rock-salt ZrC in Fm-3m, at 16 GPa; PET-OMAD-S (machine-learned potential); polycrystalline shear modulus in the Voigt-Reuss-Hill approximation: 167.5 GPa; modulus of elasticity (Hill average): 418.9 GPa; C11: 624.8 GPa; C12: 106.8 GPa; C44: 124.2 GPa; isotropic Poisson ratio (VRH): 0.250 [experiment: ZrC (Fm-3m) at ambient pressure: C11 = 472 GPa (single crystal, 298 K, carbon-deficient, ZrC0.89 to ZrC0.94), Poisson's ratio = 0.19 (298 K); ZrC (cubic, Fm-3m) at ambient pressure: Young's modulus = 410 GPa, C44 = 159.3 GPa (single crystal, 298 K); ZrC (face-centred cubic, Fm-3m) at ambient pressure: shear modulus = 173 GPa; ZrC (rock salt (B1), Fm-3m) at ambient pressure: C12 = 100 GPa]
LiCo2CrO4 in C2/m, No. 12; r²SCAN+U; ρ: 5.46 g/cc; energy above the convex hull of competing phases: 46 meV per atom
Ba2PI in R-3m, No. 166; BLYP+D3(BJ) (remark: without LO-TO splitting); highest phonon wavenumber at q = 0 (without LO–TO splitting): 217 1/cm
Cd(SCN)2 in Pm, No. 6; DFT-HSE06; calculated electronic band gap: 3.69 eV
PaSb2 in P4/nmm, No. 129; DFT-r2SCAN; total magnetic moment per atom: 0.00 μ_B/atom
rhombohedral Ba2BiSbO6; DFT-HSE06; high-frequency dielectric constant ε∞: 4.64; frequency of the lowest Γ-point optical mode: 26 1/cm; max. Gamma-point phonon frequency (incl. LO/TO splitting): 700 1/cm
BaPtH6 in R-3m, No. 166; DFT-r2SCAN; cell volume per atom: 12.1 Å³/atom
SrPb2Cl6 in P-62m, No. 189; r²SCAN+rVV10; cell volume per atom: 25.0 Å³/atom
YMgSnH in P-6m2, No. 187; DFT-r2SCAN; highest hole effective mass in any crystal direction: 1.22 m0; hole density-of-states effective mass: 0.96 m0; splitting between the top two valence bands at the VBM: 1.37 eV; smallest energy separation to the next band among states near the valence band maximum: 0.47 eV; electron–hole directional contrast: 2.1; heavier-carrier mean m*: 1.02 m0
Mn3As2 in Pn-3m, No. 224; r²SCAN+rVV10; total magnetic moment per atom: 0.00 μ_B/atom [experiment: Mn3As2 (C2/m): saturation moment per atom = 0.1938 μB (magnetometry)]
MoNbAlC in P-6m2; SevenNet-l3i5 (machine-learned potential) (remark: without LO-TO splitting); highest phonon wavenumber at q = 0 (without LO–TO splitting): 522 1/cm
Rb5AgSe3 in P6_3/mmc, No. 194; DFT-r2SCAN; ρ: 3.26 g/cc; energy above the convex hull of competing phases: 39 meV per atom; cohesive energy (E_coh): 2.66 eV/atom
ScMg3 in Fm-3m, No. 225; DFT-r2SCAN; ρ: 2.18 g/cc; energy above the convex hull of competing phases: -8 meV per atom; cohesive energy (E_coh): 2.32 eV/atom; density of states at the Fermi level: 0.52 per eV per atom
CdW2S7 in C2, No. 5, (001) face; r²SCAN+rVV10; specific surface energy: 0.09 J m-2
TlBa2BiO6 in R-3, No. 148; DFT-r2SCAN; total magnetic moment per atom: 0.00 μ_B/atom
LiCuMnS2 in I2_12_12_1, No. 24; DFT-r2SCAN; largest atom-resolved magnetic moment: 4.06 μB; magnetization: 0.00 T; E(lowest non-FM order) − E(FM): -140 meV per magnetic atom